DFT results

Q: What does r²SCAN with HSE06 band edges give for Li(Zn) in minrecordite CaZnC2O6 (remark: further charges may be stable)?
A: The 300 K emission peak width (FWHM) for capture of a CBM electron by the 0 charge state is 0.81 eV.

Q: What does r2SCAN give for Y5Rh4Pd (P4/mmm)?
A: The interband part of Im ε(ω) at a photon energy of 3 eV is 8.4 and the interband part of Im ε(ω) at a photon energy of 5 eV is 8.6.

Q: What does r2SCAN give for the (10-10) face of Co7W (P-6m2) (2 Co termination above 2 Co and 2 Co and, on the other side, WCo termination above 2 Co)?
A: The γ_avg is 2.52 J m-2 and the azimuthally averaged mean surface stress (tensile > 0) is 2.0 N/m.

Q: What does HSE06 give for Ce3ZrO8 (P4/mmm)?
A: The calculated band-gap energy is 3.63 eV.

Q: What does G0W0+BSE give for TiZrHf2O8 (C2/m) (+0.5% biaxial strain in the (001) plane)?
A: The EB of the lowest-lying direct exciton is 0.586 eV and the index of refraction at 589 nm (excitons included) is 2.174.

Q: What does r²SCAN+SOC give for B4AlN2As3 (R3m) (remark: doubtful: it includes the strain energy of another functional's geometry)?
A: The E_f is -0.26 eV/atom.

Q: What does r2SCAN give for Ni4PdCu (C2/m)?
A: The on-site magnetic moment m_Pd is 0.22 μB.

Q: What does r2SCAN give for KAmO3 (Pm-3m)?
A: The electron occupation of the 3p subshell per potassium atom is 5.9, the normalized first moment of the occupied K 3p projected density of states about the VBM is -12.08 eV, the electron occupation of the 6d subshell per americium atom is 1.5, the normalized first moment of the occupied Am 6d projected density of states about the VBM is -3.26 eV, the electron occupation of the 5f subshell per americium atom is 5.8 and the normalized first moment of the occupied Am 5f projected density of states about the VBM is -1.46 eV.

Task: estimate the HSE06 result for monoclinic CrBiO3.
Answer: calculated smallest valence-to-conduction band separation at the same k-point 3.12 eV and calculated fundamental gap including spin–orbit effects 2.63 eV
Experimentally, it has a band gap of 1.4 eV (monoclinic distorted perovskite, powder, soft X-ray emission and absorption).

Q: What does r2SCAN give for Ni4Sc3Si4 (Immm)?
A: The room-temperature resistivity is 35.0 μΩ cm.

Task: estimate the r²SCAN+rVV10 result for Cu(C4H4N2)(SCN) (P2_1).
Answer: monolayer thickness t (top to bottom atomic plane) 10.00 Å, interlayer d-spacing of the bulk 8.12 Å and closest interlayer contact distance 2.40 Å

Q: What does r2SCAN give for Ga4ZnRh3Sr2 (P-4m2)?
A: The nearest-neighbour bond length d(Rh–Ga) is 2.51 Å, the nearest-neighbour bond length d(Zn–Ga) is 2.54 Å and the nearest-neighbour bond length d(Sr–Ga) is 3.30 Å.